Calculated properties

With HSE06@PBE, we obtain for KBe₂BO₃F₂ [R32, rhombohedral] a computed VBM–CBM gap of 8.03 eV. Experimentally, it has an optical gap of 8.43 eV (UV absorption edge). With LDA, we obtain for delafossite AgInO2 [R-3m] a computed VBM–CBM gap of 0.37 eV. When it is measured, the band gap is 2.0 eV. With DD-r²SCANH, we obtain for AlGaS₂Se [Cmc2₁, orthorhombic] (+0.8% equibiaxial strain in (010)) a computed VBM–CBM gap of 3.56 eV. Calculations on the (11-20) surface of BaMgAgGa [R3m] (7.0 Å film) with HSE03+SOC yield a computed VBM–CBM gap of 0.00 eV. With HSE06, we obtain for RbClO₄ [I4₁/amd, tetragonal] a computed VBM–CBM gap of 7.77 eV. With HSE06, we obtain for SrMgGe₂O₆ [C2/c, monoclinic] a computed VBM–CBM gap of 5.02 eV. With r²SCAN, we obtain for Y₂Pd₂Sn [C2/c, monoclinic] a computed VBM–CBM gap of 0.00 eV. With r²SCAN, we obtain for La₄Cu₃Zn [Pmm2, orthorhombic] a computed VBM–CBM gap of 0.00 eV.